Computed values

LiBO2 in I-42d by r2SCAN, harmonic => upper bound over lower bound of the lowest forbidden phonon frequency range (DFT-r2SCAN, 1 if there is none) 1, DFT-r2SCAN zero point energy 114.0 meV atom⁻¹, vib. entropy (298 K, r2SCAN) 34.8 J/(mol K); vs lab value: LiBO2 (P21/c): standard entropy 51.5 J/(mol K) (298.15 K)
ferroelectric lithium metaniobate (LiNbO3) in R3c by PBEsol => min. optical phonon freq. at Γ (imag. as negative) 149.1 1/cm, mean linear expansion coefficient α at 300 K 11.97 ppm/°C, mode-averaged Grüneisen parameter at T = 300 K 1.379, isobaric heat capacity at 300 K 96.60 J/(mol K), entropy at 298.15 K 87.30 J/(mol K); vs lab value: linear thermal expansion coefficient 11.1 10⁻⁶/K (polycrystal, 293 K), heat capacity 93 J/(mol K) (single crystal, congruent composition), standard entropy 85.4 J/(mol K) (hexagonal, 298 K)
Rb₂Sn₂O₃ (rubidium tin oxide) in R-3m by a learned potential, harmonic, on a structure that the potential relaxed and DFT didn't => ω_upper/ω_lower of the lowest phonon gap (MLIP, 1 if none) 1.74, vibrational zero-point energy calculated with a machine learning force field 39.1 meV atom⁻¹, S_vib (298 K, MLIP) 242.9 J/(mol K)
Sr2NBr in R-3m by PBEsol => mean linear expansion coefficient α at 300 K 16.49 ppm/°C, mode-averaged Grüneisen parameter at T = 300 K 1.536, isobaric heat capacity at 300 K 95.64 J/(mol K), entropy at 298.15 K 142.24 J/(mol K)
BaCaAu₂ intermetallic in Pmmn by PET-OMAD, harmonic, at constant volume, on a structure that the potential relaxed and DFT didn't => harmonic heat capacity at 298 K by a learned potential 98.0 J/(mol K)
B1 strontium monoselenide (SrSe) by PET-OMAD-S (machine-learned potential) => mean linear expansion coefficient α at 300 K 18.00 ppm/°C, mode-averaged Grüneisen parameter at T = 300 K 1.667, isobaric heat capacity at 300 K 49.86 J/(mol K), entropy at 298.15 K 82.20 J/(mol K)
magnesium silver antimonide (MgAgSb) in Cmcm by PET-MAD, harmonic (on a structure that the potential relaxed and DFT didn't) => ω_upper/ω_lower of the lowest phonon gap (MLIP, 1 if none) 1.04, vibrational zero-point energy calculated with a machine learning force field 21.4 meV atom⁻¹, S_vib (298 K, MLIP) 129.9 J/(mol K), harmonic heat capacity at 298 K by a learned potential 72.6 J/(mol K)
LiRuAl₂ intermetallic in Fm-3m by PBEsol => min. optical phonon freq. at Γ (imag. as negative) 231.0 1/cm, mean linear expansion coefficient α at 300 K 10.41 ppm/°C, mode-averaged Grüneisen parameter at T = 300 K 1.537, isobaric heat capacity at 300 K 87.28 J/(mol K), entropy at 298.15 K 92.92 J/(mol K)
AgAl intermetallic in I4₁/amd by PBEsol => entropy at 298.15 K 75.08 J/(mol K)
CsWO4H in P21/c by a learned potential, harmonic, on a structure that the potential relaxed and DFT didn't => ω_upper/ω_lower of the lowest phonon gap (MLIP, 1 if none) 1.06, vibrational zero-point energy calculated with a machine learning force field 99.5 meV atom⁻¹, S_vib (298 K, MLIP) 158.9 J/(mol K)
TaTi₂B₆ (tantalum titanium boride) in R-3m by PET-OMAD-S (machine-learned potential) => mean linear expansion coefficient α at 300 K 6.118 ppm/°C, mode-averaged Grüneisen parameter at T = 300 K 1.487, isobaric heat capacity at 300 K 139.05 J/(mol K), entropy at 298.15 K 100.17 J/(mol K)
LiBF4 in I41/amd by r2SCAN, harmonic, at constant volume => constant-volume heat capacity at 298 K (r2SCAN, harmonic approximation) 105.6 J/(mol K)
TiCu₂Ga intermetallic in Fm-3m by PET-OMAD-S (machine-learned potential) => min. optical phonon freq. at Γ (imag. as negative) 140.1 1/cm, mean linear expansion coefficient α at 300 K 16.45 ppm/°C, mode-averaged Grüneisen parameter at T = 300 K 2.184, isobaric heat capacity at 300 K 97.36 J/(mol K), entropy at 298.15 K 139.48 J/(mol K)
SrRh2Ge2 in I4/mmm by PBEsol => min. optical phonon freq. at Γ (imag. as negative) 125.2 1/cm, mean linear expansion coefficient α at 300 K 10.96 ppm/°C, mode-averaged Grüneisen parameter at T = 300 K 1.469, isobaric heat capacity at 300 K 120.40 J/(mol K), entropy at 298.15 K 168.05 J/(mol K)
CaVO₃ (calcium vanadium oxide) in Imma, u: 9.0, j: 0.96, double counting: following, kelvin: 600 by PBEsol+DMFT at 600 K with U = 9 eV and J = 0.96 eV, paramagnetic => paramagnetic DMFT band gap 0.0 eV, mass renormalisation factor within DMFT 2.0, Sommerfeld coefficient γ per formula unit from DMFT 10.5 mJ/(mol K²), max. long-lived local moment mz (DMFT, PM phase) 0.6 Bohr magnetons, max. local √⟨m_z²⟩ (DMFT) 1.64 Bohr magnetons; vs lab value: CaVO3 (Pnma): Sommerfeld coefficient 9.25 mJ/(mol K²) (below 20 K, by heat-pulse calorimetry, on a polycrystal)
gamma titanium monoaluminide (TiAl) by PET-OMAD-S (machine-learned potential) => mean linear expansion coefficient α at 300 K 9.961 ppm/°C, mode-averaged Grüneisen parameter at T = 300 K 1.366, isobaric heat capacity at 300 K 45.14 J/(mol K), entropy at 298.15 K 48.58 J/(mol K); vs lab value: TiAl (δ): standard entropy 52.3 J/(mol K) (298 K); TiAl (γ, P4/mmm): linear thermal expansion coefficient 11 10⁻⁶/K (polycrystal, 300 K)
half-Heusler zirconium nickel stannide (ZrNiSn) in F-43m, element: Sn by PBEsol, harmonic => top-to-bottom frequency ratio of the lowest-lying gap in the PBEsol phonon spectrum (1 when there is no gap) 1, zero-point vibrational energy calculated with PBEsol 32.9 meV atom⁻¹, PBEsol vibrational entropy S_vib at 298 K 93.3 J/(mol K), PBEsol harmonic phonon heat capacity CV at 298 K 70.2 J/(mol K), Sn-projected mean phonon frequency from PBEsol 149 1/cm, one-dimensional root mean square displacement of tin atoms at 298 K (PBEsol) 0.065 Å
YbAuAl intermetallic in Pnma by r2SCAN, harmonic, at constant volume => constant-volume heat capacity at 298 K (r2SCAN, harmonic approximation) 71.4 J/(mol K)
β-tin Si in I41/amd by PBEsol => mean linear expansion coefficient α at 300 K 11.67 ppm/°C, mode-averaged Grüneisen parameter at T = 300 K 1.620, isobaric heat capacity at 300 K 22.88 J/(mol K), entropy at 298.15 K 25.78 J/(mol K); vs lab value: Si (Fd-3m): heat capacity 19 J/(mol K) (293 K), standard entropy 18.83 J/(mol K) (298.15 K); Si (diamond structure, Fd-3m): linear thermal expansion coefficient 2.6 10⁻⁶/K (298 K); Si (diamond, Fd-3m): Grüneisen parameter 0.44
In₂GaAs₃ (indium gallium arsenide) in I-4m2 by PET-OMAD-S (machine-learned potential) => min. optical phonon freq. at Γ (imag. as negative) 50.41 1/cm, mean linear expansion coefficient α at 300 K 7.839 ppm/°C, mode-averaged Grüneisen parameter at T = 300 K 0.877, isobaric heat capacity at 300 K 143.04 J/(mol K), entropy at 298.15 K 227.10 J/(mol K)
wurtzite magnesium monosulfide (MgS) in P6₃mc by PBEsol, harmonic => top-to-bottom frequency ratio of the lowest-lying gap in the PBEsol phonon spectrum (1 when there is no gap) 1.08, zero-point vibrational energy calculated with PBEsol 45.0 meV atom⁻¹, PBEsol vibrational entropy S_vib at 298 K 52.2 J/(mol K); vs lab value: MgS (cubic, Fm-3m): standard entropy 50.3 J/(mol K) (298 K)
fluorite cadmium difluoride (CdF2), at p = 5 GPa by PET-OMAD-S (machine-learned potential) => min. optical phonon freq. at Γ (imag. as negative) 246.3 1/cm, mean linear expansion coefficient α at 300 K 15.81 ppm/°C, mode-averaged Grüneisen parameter at T = 300 K 2.168, isobaric heat capacity at 300 K 68.37 J/(mol K), entropy at 298.15 K 79.53 J/(mol K); vs lab value: CdF2 (Fm-3m) at ambient pressure: linear thermal expansion coefficient 21.3 10⁻⁶/K (295 K, X-ray diffraction), standard entropy 77.4 J/(mol K) (single crystal, 298 K); CdF2 (fluorite, Fm-3m) at ambient pressure: Grüneisen parameter 2.447 (295 K), heat capacity 66.99 J/(mol K) (295 K)
Ti₅Al₁₁ intermetallic in P4mm by PET-MAD corrected by r2SCAN, by thermodynamic integration => heat of fusion by a potential corrected by DFT 483 kJ/mol, volume change on fusion from a machine-learning potential with DFT corrections 9.4 %, melting point 1832 K
LiPN₂ in I-42d by a learned potential, harmonic, on a structure that the potential relaxed and DFT didn't => ω_upper/ω_lower of the lowest phonon gap (MLIP, 1 if none) 1.1, vibrational zero-point energy calculated with a machine learning force field 109.4 meV atom⁻¹, S_vib (298 K, MLIP) 38.4 J/(mol K)
perovskite NaVF₃ by harmonic phonons (r2SCAN+U, with PBEsol+U's Born charges) => ω_upper/ω_lower of the lowest-lying phonon gap (r2SCAN+U, 1 if none) 1.02, zero-point energy (r2SCAN+U) 47.7 meV atom⁻¹, vibrational entropy at 298 K (r2SCAN+U) 124.5 J/(mol K), r2SCAN+U harmonic constant-volume heat capacity at 298 K 108.0 J/(mol K)
2H-carborundum (SiC) in P6₃mc by PBEsol => min. optical phonon freq. at Γ (imag. as negative) 253.4 1/cm, mean linear expansion coefficient α at 300 K 2.253 ppm/°C, linear thermal expansivity normal to the c-axis at 300 K 2.214 ppm/°C, CTE ∥ c at 300 K 2.330 ppm/°C, mode-averaged Grüneisen parameter at T = 300 K 0.689, isobaric heat capacity at 300 K 27.26 J/(mol K); vs lab value: SiC (6H, P63mc): linear thermal expansion coefficient 4.7 10⁻⁶/K (along c); SiC (hexagonal, P63mc): linear thermal expansion coefficient 4.5 10⁻⁶/K (in the basal plane, average over temperature); SiC (phase not stated): Grüneisen parameter 0.76 (300 K); SiC (α (hexagonal), P63mc): heat capacity 26.9 J/(mol K) (298 K); SiC (α, P63mc): linear thermal expansion coefficient 4.3 10⁻⁶/K (particles)
NbZn₂ intermetallic in Fd-3m, element: Zn by PBEsol, harmonic => top-to-bottom frequency ratio of the lowest-lying gap in the PBEsol phonon spectrum (1 when there is no gap) 1, zero-point vibrational energy calculated with PBEsol 32.8 meV atom⁻¹, PBEsol vibrational entropy S_vib at 298 K 93.0 J/(mol K), Zn-projected mean phonon frequency from PBEsol 181 1/cm, Zn-sublattice mean force constant with the PBEsol functional 141 N/m, one-dimensional root mean square displacement of zinc atoms at 0 K (PBEsol) 0.0403 Å
Ca₃AsCl₃ in Pm-3m by PBEsol, harmonic, at constant volume => PBEsol harmonic phonon heat capacity CV at 298 K 165.9 J/(mol K)
rock salt burnt lime (CaO), at p = 12 GPa by PBEsol => mean linear expansion coefficient α at 300 K 7.285 ppm/°C, mode-averaged Grüneisen parameter at T = 300 K 1.352, isobaric heat capacity at 300 K 40.66 J/(mol K), entropy at 298.15 K 35.08 J/(mol K); vs lab value: CaO (Fm-3m) at ambient pressure: linear thermal expansion coefficient 13 10⁻⁶/K (mean value up to 1200 C), Grüneisen parameter 1.27, standard entropy 9.5 cal/(mol K) (298 K, heat capacity measurements); CaO (lime, Fm-3m) at ambient pressure: heat capacity 42.05 J/(mol K) (298 K)
CsTa2O5H in I41md by a learned potential, harmonic, at constant volume, on a structure that the potential relaxed and DFT didn't => harmonic heat capacity at 298 K by a learned potential 162.0 J/(mol K)
GeIr2Se2S in Pc by r2SCAN+rVV10, harmonic, at constant volume => constant-volume heat capacity at 298 K (r2SCAN, harmonic approximation) 135.6 J/(mol K)
TaNbC₂ (tantalum niobium carbide) in P-3m1 by PBEsol => min. optical phonon freq. at Γ (imag. as negative) 82.27 1/cm, mean linear expansion coefficient α at 300 K 4.910 ppm/°C, linear thermal expansivity normal to the c-axis at 300 K 1.821 ppm/°C, CTE ∥ c at 300 K 11.09 ppm/°C, mode-averaged Grüneisen parameter at T = 300 K 1.569, isobaric heat capacity at 300 K 79.12 J/(mol K)